r²SCAN+rVV10 gives monoclinic Cs3Ac2NpS6 in C2/m, no. 12 a distance to the next valence band of its spin of 0.00 eV. r²SCAN+rVV10 predicts that orthorhombic Sb2Se3 (101) with an orthorhombic Ni2Si (100) overlayer (remark: this method failed a lab check: work of separation) has a work of separation of 1.77 J/m². GGA-PBEsol predicts that tetragonal HgCdC4N4S4 in I-4, no. 82 (ε = +3% along [100], all other strain components zero) has a lowest optical phonon at the zone centre (negative if imaginary) of 30.48 cm⁻¹, a mean electronic relative permittivity of 3.358 and a long-wavelength refractive index (mean over directions) of 1.833. Experimentally, unstrained HgCdC4N4S4 (I-4) has a refractive index of 1.7583 (single crystal, at 589.3 nm, along c, 293 K). r²SCAN predicts that europium-151 Mössbauer spectra of monoclinic Sr3EuN2Cl2 in Cm, no. 8 has an isomer shift against EuF3 (Eu) of -8.8 mm/s, a quadrupole coupling (Eu) of 10.21 mm/s, a field gradient Vzz (Eu) of 8.13 ×10²¹ V/m² and a field gradient's asymmetry (Eu) of 0.21. AM05+U gives tetragonal BeZn3S4 in I-42m, no. 121 a computed smallest direct gap of 3.038 eV. GGA-PBEsol gives tetragonal TiIrRuGe in I-4m2, no. 119 (lattice parameters set to TiIrCoGe values) (remark: without LO-TO splitting) a highest zone-center phonon of 305 cm-1. optB88-vdW predicts that Sr2CuO2Cl in R-3m (remark: doubtful) has a hole mass (harmonic mean over directions) of 8.359 m_e. r²SCAN+rVV10 predicts that KCaTmBr6 in P-31c has a field gradient's asymmetry (Br) of 0.80, a quadrupole coupling size (Br) of 61.5 MHz and a highest NQR line (Br) of 33.9 MHz. r²SCAN gives orthorhombic Y3GaO6 in Cmc2_1, no. 36 (remark: without LO-TO splitting) a highest zone-center phonon of 676 cm-1. r²SCAN+U+rVV10 gives trigonal RbCrVI6 in P312, no. 149 an effective density of valence states at 300 K of 5.9e+20 per cm³, a distance to the next valence band of its spin of 0.03 eV and a distance to the valence top of the other spin of 0.74 eV. r²SCAN+rVV10 gives monoclinic Ca6CuN in C2/m, no. 12 a permittivity at 633 nm (ε1) of -4.8 and a permittivity at 633 nm (ε2) of 5.0. r²SCAN+rVV10 predicts that Pnma GeSe(001) on F-43m AlSb(110) has a work of separation of 0.45 J/m², a shortest distance across of 2.53 Å and an interface dipole of -0.29 eV. r²SCAN gives rhombohedral MgAu4ZnAl2 in R-3m, no. 166 a nearest neighbours (Au–Zn) of 2.70 Å, a nearest neighbours (Au–Al) of 2.73 Å and a nearest neighbours (Mg–Au) of 2.78 Å. r²SCAN gives orthorhombic YCuS2 in Pnma, no. 62 (temperature: 300 K) a frequency below which heat is carried in 100 nm grains (50%) of 49 cm-1 and a frequency below which heat is carried in 100 nm grains (90%) of 156 cm-1. r²SCAN0 gives orthorhombic Cs2CdSn3Se8 in P2_12_12_1, no. 19 a volume of 35.3 Å³/atom. When it is measured, the volume is 33.44 Å³/atom (293 K, diffraction). HSE gives tetragonal SrCaLa4In2N2 in I4/mmm, no. 139 (+3.6% strain applied along the [110] axis) a lowest optical phonon at the zone centre (negative if imaginary) of -145.7 cm⁻¹. r²SCAN gives monoclinic RbTl2BiF6 in P2_1/c, no. 14 a volume of 21.4 Å³/atom. HSE06+BSE predicts that hexagonal YScCO in P6_3mc, no. 186 (lattice parameters set to YAlCO values) has a median energy of the optical transitions of 4.945 eV. r²SCAN+U shifted to the HSE06 gap gives tetragonal MnZrSnO6 in P4_2nm, no. 102 a computed onset above band gap of 0.73 eV, an onset of direct absorption at 10 per μm of 3.84 eV, a direct absorption at 589 nm of 0.00 per μm and an efficiency of an ideal solar cell 0.5 μm thick by direct absorption of 1.5 %. r²SCAN with HSE06 band edges gives the Cr interstitial (Cr_{i}) in 2H-aluminum nitride a unpaired electrons (charge +3) of 3, a unpaired electrons (charge +2) of 2, a unpaired electrons (charge +1) of 1 and a unpaired electrons (charge 0) of 0.00. r²SCAN with HSE06 band edges gives tetragonal Ba3Sn2O7 in I4/mmm, no. 139 a p type limit above valence band of 0.93 eV and a n type limit below conduction band of -0.66 eV. GGA-PBEsol gives monoclinic Ga2Al2N3Sb in C2, no. 5 (remark: without LO-TO splitting) a highest zone-center phonon of 625 cm-1. r²SCAN+rVV10 predicts that P21/m HfSe3(001) on R-3c Al2O3(01-12) has a work of separation of 0.43 J/m², a shortest distance across of 3.03 Å and an interface dipole of -0.41 eV. r²SCAN+rVV10 predicts that hexagonal TiB2 (0001) with a cubic Cu (111) overlayer, coincidence cell 4 has a work of separation of 4.27 J/m², a shortest distance across of 2.46 Å and a contact potential of -0.151 eV. r²SCAN+rVV10 gives a rhombohedral RbCeTe2(10-11) slab in R-3m, no. 166 (top layer half a plane of Rb, then Te, from the bulk band edges) a surface ionization energy of 3.67 eV. r²SCAN+rVV10 gives amorphous 52.4HfO2–20Al2O3–17.9Y2O3–9.7ZrO2 (mol%) (remark: a learned potential made the glass) a density of 6.476 g/cm³, a Young's modulus of 132.853 GPa, a mean coordination of the cations of 5.904, a mean bond length of 2.101 Å and a formation energy of -3.630 eV/atom. HSE gives monoclinic Lu2OS2 in P2_1/c, no. 14 (at 10 GPa) a computed smallest direct gap of 3.634 eV. MACE-MPA-0 (machine-learned potential) predicts that hexagonal Hf3NbN4 in P-6m2, no. 187 has a lowest optical phonon at the zone centre (negative if imaginary) of 89.34 cm⁻¹. r²SCAN+U predicts that Sr3CoO5 in I4/mcm has a shear modulus of 49.7 GPa, a Young's modulus of 126 GPa, a Poisson ratio of 0.26, a density of 5.06 g/cm³, a hydrostatic bulk modulus of 86.9 GPa and a universal anisotropy index of 0.20. r²SCAN+rVV10 gives orthorhombic SrLaAsO in Pmc2_1, no. 26 an energy above hull of 134 meV/atom, a cohesive energy of 5.34 eV/atom and a density of 4.82 g/cm³. DD-RSH-CAM gives an O vacancy (V_{O}) in rhombohedral barium zirconate in R-3c, no. 167 (remark: further charges may be stable) a transition level above valence band (+2/+1) of 3.95 eV, a transition level below conduction band (+2/+1) of 1.88 eV, a transition level above valence band (+1/0) of 4.97 eV and a transition level below conduction band (+1/0) of 0.86 eV. GGA-PBEsol gives monoclinic Ti2NiPd2 in Cm, no. 8 a longitudinal speed of sound in a polycrystal of 5.217 km/s, a transverse speed of sound in a polycrystal of 2.202 km/s and an elastic Debye temperature of 306.8 K.